r2SCAN gives B-Ta2O5 (remark: without LO-TO splitting) a maximum zone-center phonon frequency (no LO-TO splitting) of 958 1/cm.
MACE-MPA-0 (machine-learned potential) gives BaScPd2Sb2 (P-3m1) (remark: without LO-TO splitting) a maximum zone-center phonon frequency (no LO-TO splitting) of 163 1/cm.
r2SCAN+rVV10 predicts that LaZnAsSe (R-3m) (remark: without LO-TO splitting) has a maximum zone-center phonon frequency (no LO-TO splitting) of 202 1/cm.
PBEsol predicts that Hg2MgSTe2 (Cm) (remark: without LO-TO splitting) has a maximum zone-center phonon frequency (no LO-TO splitting) of 338 1/cm.
r2SCAN gives Hf2Co6C (Fm-3m) (remark: without LO-TO splitting) a maximum zone-center phonon frequency (no LO-TO splitting) of 636 1/cm.
CHGNet 0.3.0 (machine-learned potential) gives CeFeGe3 (I4mm) (-2% uniaxial strain along [001]) (remark: without LO-TO splitting) a maximum zone-center phonon frequency (no LO-TO splitting) of 272 1/cm.
PET-OMat-S (machine-learned potential) predicts that TiTa4Mo (C2/m) (uniaxial ε_[100] = +1.5%, ε⊥ = 0) (remark: without LO-TO splitting) has a maximum zone-center phonon frequency (no LO-TO splitting) of 219 1/cm.
SevenNet-l3i5 (machine-learned potential) gives CoTiCl6 (R-3) (remark: without LO-TO splitting) a maximum zone-center phonon frequency (no LO-TO splitting) of 328 1/cm.
r2SCAN predicts that MgZnCd2Te4 (Cm) (+3% (010) biaxial strain) (remark: without LO-TO splitting) has a maximum zone-center phonon frequency (no LO-TO splitting) of 247 1/cm.
PET-OMAD-S+D3(BJ) (machine-learned potential) predicts that C4HAs5 (P21/c) (remark: without LO-TO splitting) has a maximum zone-center phonon frequency (no LO-TO splitting) of 2966 1/cm.
As measured, MnAl2O4 (Fd-3m) has a highest zone-centre phonon of 775 cm⁻¹ (single crystal, Raman). PBEsol+U gives galaxite (MnAl2O4) (remark: without LO-TO splitting) a maximum zone-center phonon frequency (no LO-TO splitting) of 754 1/cm.
r2SCAN gives Ga4P2AsSb (P3m1) (remark: without LO-TO splitting) a maximum zone-center phonon frequency (no LO-TO splitting) of 363 1/cm.